boron nitride in Fmm2, (010) in-plane biaxial strain of -1%; GW (G0W0@PBEsol); calculated smallest direct gap 6.353 eV; vs lab value: BN (hexagonal layered, P63/mmc): smallest direct gap 6.36 eV (film, 300 K, photocurrent excitation spectroscopy)
hexagonal lanthanum(III) oxide in P3̄m1, at a pressure of 7.5 GPa; PBE0@PBE; calculated smallest direct gap 6.493 eV; vs lab value: La2O3 (C-form, Ia-3): optical gap 5.6 eV (film, onset of strong absorption, UV absorption edge)
2H-NbLiS₂ in P6₃/mmc; HSE06@PBE; calculated smallest direct gap 2.118 eV
ScInN₂ in P4̄m2; PBEsol; calculated smallest direct gap 1.917 eV
In3P2As in I-4m2; LDA; calculated smallest direct gap 0.244 eV
zincblende indium monophosphide in F4̄3m, +1.5% (001) biaxial strain, out-of-plane dimension fixed; HSE06@PBE; calculated smallest direct gap 1.095 eV; vs lab value: unstrained InP (sphalerite, F-43m): band gap 1.35 eV (at Γ)
wurtzite zinc(II) sulfide in P6₃mc; PBE+D4; calculated smallest direct gap 2.304 eV; vs lab value: band gap 3.91 eV (2H, 2 K, gap at Gamma)
SiGe in P3̄m1; PBEsol (remark: doubtful: the gap is so narrow that the bands may be crossed or inverted); calculated smallest direct gap 0.058 eV
zincblende aluminum monophosphide in F4̄3m, (001) in-plane biaxial strain of -1.5%; GW (G0W0@PBE); calculated smallest direct gap 4.271 eV; vs lab value: unstrained AlP (cubic, F-43m): smallest direct gap 3.6 eV (4.2 K, at Γ point)
Sc₃YLu₂O₉ in P3m1; WC; calculated smallest direct gap 3.802 eV
zincblende aluminium arsenide, uniaxial [001] strain of -0.5%; PBE0; calculated smallest direct gap 3.531 eV; vs lab value: unstrained AlAs (cubic, F-43m): smallest direct gap 2.95 eV
GaBP2 in P3m1; HSE06@PBE; calculated smallest direct gap 1.847 eV
LiNbO3-type zinc metagermanate in R3c, (0001) in-plane biaxial strain of -1%; HSE06@PBE; calculated smallest direct gap 3.598 eV
sodium azide in R3̄m, at a pressure of 1.5 GPa; PBEsol; calculated smallest direct gap 4.368 eV
rocksalt strontium monosulfide, at a pressure of 6 GPa; GW (G0W0@LDA); calculated smallest direct gap 4.271 eV; vs lab value: SrS (NaCl type, Fm-3m) at ambient pressure: smallest direct gap 4.83 eV (single crystal, 2 K, direct gap at X point)
beta-carborundum, uniaxial [001] strain of -1%; GW (G0W0@LDA); calculated smallest direct gap 5.670 eV; vs lab value: unstrained SiC (3C, F-43m): smallest direct gap 6.0 eV (298 K)
antifluorite Rb2Se in Fm-3m, -1.5% biaxial strain in the (001) plane; LDA; calculated smallest direct gap 2.028 eV
Sr2ZrTiO6 in Pmm2; LDA; calculated smallest direct gap 2.829 eV
rock-salt NaCl in Fm-3m, at 8 GPa; AM05; calculated smallest direct gap 5.893 eV; vs lab value: NaCl (NaCl type, Fm-3m) at ambient pressure: band gap 8.5 eV
SnGeO4 in P-421m; PBE+D3(BJ); calculated smallest direct gap 1.024 eV
NaNCO in R3m, (112̄0) in-plane biaxial strain of -1%; r2SCAN; calculated smallest direct gap 5.188 eV
Mg₂BaSb₂ in P3̄m1; PBEsol; calculated smallest direct gap 1.522 eV
GeSiC₂ in R3m, (112̄0) in-plane biaxial strain of -3.6%; HSE06@PBE; calculated smallest direct gap 2.767 eV
SiSn in Imm2; B3LYP; calculated smallest direct gap 0.723 eV